UAsTe (I4/mmm): calculated and measured properties

Net moment
- expt.: 0.43 μB (saturation moment per atom, magnetization)
- calculated, HSE03: 0.715 μB/atom
- calculated, r2SCAN: 0.753 μB/atom
- calculated, PBE: 0 μB/atom
- calculated, N12-SX: 0.683 μB/atom
- calculated, PBEsol: 0.659 μB/atom
- calculated, LDA: 0.564 μB/atom
- calculated, LDA (VWN): 0.634 μB/atom
- calculated, MVS: 0.765 μB/atom
- calculated, HSE06: 0.736 μB/atom

Density
- expt.: 9.836 g/cm³ (UGeTe type, X-ray diffraction)
- calculated, r2SCAN+rVV10: 9.5 g/cm³
- calculated, PBEsol: 10.35 g/cm³
- calculated, r2SCAN: 9.36 g/cm³
- calculated, PBE: 9.7 g/cm³

Lattice constant a
- expt.: 4.151 Å (UGeTe type, X-ray diffraction)
- expt.: 4.148 Å
- calculated, PBEsol: 4.098 Å